At the HSEsol level, the (11-20) face of TaFeGe (tantalum iron germanide) (space group P6_3mc) (8.1 Å thick) shows a vacuum work function of 4.59 eV.

At the r²SCAN with HSE06 band edges level, an yttrium monovacancy (V(Y)) in YBO2Se (space group Cmc2_1) (in the growth regime where the defect forms most readily) shows an energy of defect formation with the Fermi level at the gap centre of 2.43 eV.

At the HSE06+D3 level, In2Ge3Sb2 (space group Pc) shows a theoretical band gap of 0.69 eV.

According to PBEsol, CsRb2InBr4 (cesium rubidium indium bromide) (space group P2/m) (uniaxially strained by +1.2% along [010]) has a strain energy per atom of 0.204 meV per atom and an axial stress under uniaxial loading (tensile positive) of 0.136 GPa.

At the HSE06 with spin–orbit coupling level, holes in MgZrN2 (space group I41/amd) shows a largest ratio of power factor to scattering time at 300 K of 9.9 ×10¹⁰ W/(m K² s), a largest ratio of power factor to scattering time at 600 K of 33 ×10¹⁰ W/(m K² s) and a largest ratio of power factor to scattering time at 900 K of 68 ×10¹⁰ W/(m K² s).

At the r2SCAN level, NbOBr3 (niobium(V) oxybromide) (space group Aem2) (fixed VOBr3 cell) shows a m_h* (harmonic average over directions) of 2.240 m_e.

According to PBEsol+U, manganochromite (manganese(II) chromite) has a high-frequency relative permittivity of 5.19, an ionic permittivity of 5.07, a refraction index of 2.28, a n_max − n_min of 0.000, a below-gap reflectance of 0.152 and an electronic dipole polarizability of 10.5 Å³ per formula unit.

According to r2SCAN, HfZrS3 (hafnium zirconium sulfide) (space group C2/m) (uniaxially strained by +2.4% along [100]) has a length of lattice vector a of 6.408 Å, a b lattice parameter of 10.76 Å, a c lattice constant of 6.270 Å, a crystal density of 5.973 g/cc, a mean nearest-neighbour distance of 2.529 Å and a shortest Zr–neighbor distance in the first coordination shell of 2.564 Å.

According to HSE06, Cs2Mg3F8 (cesium magnesium fluoride) (space group C2/m) has a theoretical smallest direct band-gap energy E_g,dir of 8.11 eV and a theoretical band gap including spin-orbit coupling of 7.99 eV.

According to r2SCAN, the niobium–nitrogen complex (Nb(Zr)–N(O)) in monoclinic zirconium oxide (remark: N_O–Nb_Zr(+5) may not be converged) has a metastable charge-state transition level (5+/4+) referenced to the VBM of 0.59 eV.

At the PBEsol level, CuGePS (space group R3m) ([1-100], [11-20] shear strain component = +3.38%) shows an average DOS within approximately ±0.2 eV of the Fermi level of 0.094 states/eV per atom, a strain energy per atom of 2.378 meV per atom and a shearing stress of 1.254 GPa.

According to r²SCAN+rVV10 with HSE06 band edges, the tetragonal PbTiO3(210)/BaO2(001) heterojunction has a valence-band offset (PbTiO3 minus BaO2) of 0.34 eV and a conduction-band offset (PbTiO3 minus BaO2) of -0.66 eV.

According to r2SCAN, InO (space group I4/mmm) has a crystal density of 5.97 g/cc, an energy above the convex hull of competing phases of -5 meV per atom and an atomization energy per atom of 4.17 eV/atom.

In experiments on CO2 (solid, Pa-3), the Young's modulus is 13.12 GPa (80 K). According to PET-OMAD-S (machine-learned potential), CO2 (space group P43212) has a Voigt–Reuss–Hill shear modulus of 140.6 GPa, an E_Hill of 311.7 GPa, a single-crystal elastic constant C11 of 354.4 GPa, a single-crystal elastic constant C12 of 24.03 GPa, a single-crystal elastic constant C13 of 61.09 GPa and a single-crystal elastic constant C33 of 212.4 GPa.

According to PBEsol, CaPtSi (calcium platinum silicide) (space group P2_1/c) has an average volume per atom of 19.2 Å3/atom.

At the r2SCAN level, the Ca-Ir-Ga compound CaIrGa (space group Pnma) shows an average volume per atom of 19.2 Å3/atom.

At the r²SCAN with spin–orbit coupling level, free holes in rock-salt lutetium mononitride (remark: The undoped crystal's own electrons and holes change the coefficient by 10 μV/K or more up to 10¹⁹ per cm³ at 300 K, up to 10²⁰ at 600 K and up to 10²⁰ at 900 K, and the second set's often at heavier doping and lower temperature too. Those values, of which some even have their sign reversed, hang on the gap, and on giving electrons and holes the same relaxation time. r2SCAN usually makes a gap too narrow) shows a Seebeck coefficient S at T = 300 K and doping concentration 1e+18 cm⁻³ of 82 uV/K, a Seebeck coefficient S at T = 300 K and doping concentration 1e+19 cm⁻³ of 293 uV/K, a Seebeck coefficient S at T = 300 K and doping concentration 1e+20 cm⁻³ of 129 uV/K and a Seebeck coefficient S at T = 300 K and doping concentration 1e+21 cm⁻³ of 35 uV/K.

According to r²SCAN+rVV10, NaCl(100)/NaErS2(10-14), lattice match 3 has a work per unit area to separate the interface into two free surfaces of 0.251 J/m^2, a shortest nearest-neighbor distance across the interface of 2.93 Å and a dipole potential step across the interface of -0.502 eV.

According to SevenNet-l3i5 (machine-learned potential), the Sr-La-Zn-Ga compound SrLaZn2Ga2 (space group P-3m1) has a Voigt–Reuss–Hill shear modulus of 16.78 GPa, an E_Hill of 44.62 GPa, a single-crystal elastic constant C11 of 85.80 GPa, a single-crystal elastic constant C12 of 32.70 GPa, a single-crystal elastic constant C13 of 36.30 GPa and a single-crystal elastic constant C33 of 40.96 GPa.

In the lab, unstrained InN (P63mc) shows a volume of 15.39 Å³/atom (diffraction). According to PBEsol, wurtzite indium(III) nitride (biaxial ε_∥ = -3%, (10-10) plane) has an average volume per atom of 15.0 Å3/atom.

At the HSE06 level, the (110) face of CsFe2Se3 (cesium iron selenide) (space group Cmcm) (terminated by Se over Cs, from the bulk band edges) shows a VBM depth below vacuum of 5.07 eV.

According to r²SCAN+rVV10, non-crystalline Si–B–N–H (15 at.% Si, 22 at.% B, 31 at.% N and 32 at.% H, 2.492 g/cc) (remark: a learned potential made the glass) has a vibrational specific heat (harmonic, T = 500 K) of 1.37 J/g·K and a vibrational specific heat (harmonic, T = 600 K) of 1.53 J/g·K.

According to r2SCAN, Ti3Rh5/3C-SiC(100) has an interfacial energy of 1.51 J/m^2.

According to r²SCAN with spin–orbit coupling, n-type conduction in BiGeTe3 (space group C2/m) (remark: The undoped crystal's own electrons and holes change the coefficient by 10 μV/K or more up to 10²⁰ per cm³ at 300 K, up to 10²⁰ at 600 K and up to 10²⁰ at 900 K, and the second set's often at heavier doping and lower temperature too. Those values hang on the overlap, and on giving electrons and holes the same relaxation time. r2SCAN can close a real gap. HSE06 gives these bands no gap) has a largest ratio of power factor to scattering time at 600 K of 24 ×10¹⁰ W/(m K² s) and a largest ratio of power factor to scattering time at 900 K of 28 ×10¹⁰ W/(m K² s).